Formula  Space group  Theory  Remark  ΔEf [eV/atom]  measured
NaAgFe2S4  Pc  r2SCAN  -  -0.65  -
NaHS4  P-1  r2SCAN+rVV10  -  -0.34  -
Zr5Al3  P-3m1  r2SCAN  -  -0.40  Zr5Al3 (I4/mcm): formation enthalpy = -384 kJ/mol (Knudsen effusion)
MgCd4Te5  R3m  LDA  -  -0.46  -
Ba3AgPdO6  R-3c  r2SCAN  -  -1.86  -
Rb3CdFe2F9  C2  r2SCAN+U  -  -2.77  -
Ni2PdSi  Cmcm  r2SCAN  -  -0.45  -
Cs3RbBr8  Cm  PET-OMat-S+D3(BJ) (machine-learned potential)  -  -1.52  -
IrPd3Pt12  P4/mmm  r2SCAN  -  0.00  -
RbNa2Au3BiSb  R3m  r2SCAN  -  -0.45  -
Sn3Bi6Te11Se  Cm  rev-vdW-DF2  -  -0.26  -
Hf2Al3  P4/m  r2SCAN  -  -0.44  -
Fe2(SeO3)3  P63/m  r2SCAN+rVV10  -  -1.14  Fe2(SeO3)3 (phase not stated): formation enthalpy = -1706.2 kJ/mol (298 K)
Pb2HgSnSe4  P2/m  r2SCAN-L  doubtful: it includes the strain energy of another functional's geometry  -0.44  -
Rb3YNb2O8  P-3m1  r2SCAN  -  -2.84  -
Sc4MgRh  F-43m  r2SCAN  -  -0.37  -
Y2Cu3Al  P63/mmc  r2SCAN  -  -0.32  -
AgIn4  I41/a  PET-OMat-S (machine-learned potential)  -  0.01  -
CeTa3O9  C2/m  r2SCAN+U  -  -3.40  -
Cs2KRhCl6  Fm-3m  PET-OMat-S (machine-learned potential)  -  -1.65  -
TlRe6Se8Cl3  P-1  r2SCAN  -  -0.68  -
Sr2PoO4  Pbam  r2SCAN  -  -2.26  -
AgBiNpS4  Imma  r2SCAN+rVV10  -  -0.96  -
NbMnGe  I4/mmm  r2SCAN  -  -0.39  -